{"formula": "trigonal Mg3Sb2", "case": "+1% uniaxial strain along [11-20]", "experiment": "unstrained Mg3Sb2 (hexagonal, P-3m1): density = 3.99 g/cm³ (298 K); unstrained Mg3Sb2 (trigonal, P-3m1): a = 4.54, c = 7.23 Å", "xc": "r2SCAN", "lattice constant a [Å]": 4.562, "c-axis length [Å]": 7.232, "mass per unit volume [g/cm3]": 4.001, "⟨dNN⟩ [Å]": 2.873, "shortest Sb nearest-neighbour distance [Å]": 2.822, "maximum first-shell bond length around antimony [Å]": 3.138}
{"formula": "tetragonal ClLaS", "sg": "P4/nmm", "xc": "r2SCAN", "minimum optical phonon frequency ω_min at the Γ point (imaginary modes negative) [cm⁻¹]": -49.05}
{"formula": "LaZnSn", "sg": "P-6m2", "xc": "phonons alone in r²SCAN, at 300 K", "mean free path of conduction electrons at 300 K with the r2SCAN meta-GGA [nm]": 4.6}
{"formula": "rhombohedral Ba2Cd11Pd6", "sg": "R-3m", "xc": "r2SCAN", "atomic volume [Å³ per atom]": 21.2}
{"formula": "Cs5K2Fe2F11", "sg": "I4mm", "xc": "r²SCAN+U", "ΔHf [eV per atom]": -2.82}
{"formula": "LiSc2Ga3", "sg": "P63/mmc", "xc": "r2SCAN", "max. atomic moment [Bohr magnetons]": 0.05, "Js [T]": 0.02, "magnitude of the spin polarisation of the Fermi-level density of states [%]": 6, "energy gain of the FM state over the most stable alternative spin configuration [meV per magnetic atom]": 0.6}
{"formula": "monoclinic ClFe2O2", "sg": "C2/m", "xc": "r²SCAN+U", "net spin moment [Bohr magnetons per atom]": 0.00}
{"formula": "tetragonal Br2Pt4Se3", "sg": "I-4m2", "xc": "r2SCAN", "ΔHf [eV per atom]": -0.38}
{"formula": "rutile IrO2", "case": "(001) face, 7.9 Å film", "xc": "PBEsol", "DOS near EF (about ±0.2 eV) [states/eV per atom]": 0.859}
{"formula": "orthorhombic HNaO", "sg": "Pmn21", "xc": "r2SCAN", "net spin moment [Bohr magnetons per atom]": 0.00}
{"formula": "Ni3Os5", "sg": "P-6m2", "xc": "r2SCAN", "mass per unit volume [g/cm3]": 18.17, "formation energy with respect to competing phases [meV/atom]": 151, "cohesive energy Ec [eV per atom]": 6.67, "DOS at EF [per eV per atom]": 0.73}
{"formula": "monoclinic HfS2Se2Ti", "sg": "P2/m", "case": "isolated sheet, 3 layers", "xc": "rVV10", "energy of cleavage [J/m²]": 0.42}
{"formula": "B2 CsF", "xc": "r²SCAN0", "net spin moment [Bohr magnetons per atom]": 0.00}
{"formula": "ZnTiN2", "sg": "I41/amd", "xc": "HSE06", "computed band gap [eV]": 0.72}
{"formula": "tetragonal CsCu2F7", "sg": "I4/mmm", "xc": "r2SCAN", "atomic volume [Å³ per atom]": 14.2}
{"formula": "monoclinic LuS2", "sg": "P21/c", "xc": "HSE06", "ΔHf [eV per atom]": -1.79}
{"formula": "ScAlN2", "sg": "P4/mmm", "case": "+1.2% uniaxial strain along [110]", "xc": "PBEsol", "ν (Hill average)": 0.187, "longitudinal wave velocity of the polycrystalline aggregate [km/s]": 10.45, "transverse sound velocity vt of the polycrystalline aggregate [km/s]": 6.484, "Debye temperature (elastic) [K]": 988.4}
{"formula": "monoclinic IKO3", "sg": "Cm", "xc": "r2SCAN", "high-frequency dielectric constant": 3.27, "wavenumber of the lowest optical phonon at the Γ point [cm⁻¹]": 21, "highest Γ-point phonon frequency including LO–TO splitting [cm⁻¹]": 818, "mean polar phonon frequency [cm⁻¹]": 45}
{"formula": "orthorhombic NiPdS2", "sg": "Pmm2", "xc": "PBEsol", "mass per unit volume [g/cm3]": 5.652, "⟨dNN⟩ [Å]": 2.205, "lattice constant a [Å]": 3.365, "length of lattice vector b [Å]": 5.914, "c-axis length [Å]": 6.767, "average of the 4 shortest interatomic distances from the Ni site [Å]": 2.190}
{"formula": "rhombohedral CTiW", "sg": "R3m", "xc": "SevenNet-l3i5 (machine-learned potential)", "remark": "without LO-TO splitting", "ω_max(Γ) [cm⁻¹]": 552}
{"formula": "ThNb2O6", "sg": "C2/m", "xc": "r2SCAN", "net spin moment [Bohr magnetons per atom]": 0.00}
{"formula": "monoclinic Ag2CO3", "experiment": "formation enthalpy = -505.8 kJ/mol, or -0.8737 eV/atom (powder, 298 K, standard thermochemical value)", "xc": "r2SCAN", "ΔHf [eV per atom]": -0.85}
{"formula": "cubic BiIrSc", "sg": "F-43m", "xc": "PBE", "atomic volume [Å³ per atom]": 22.8}
{"formula": "monoclinic Ge2S3Sb2Se2", "sg": "Cm", "xc": "SevenNet-0 (machine-learned potential)", "maximum zone-centre vibrational frequency of the computational cell [cm⁻¹]": 237.6}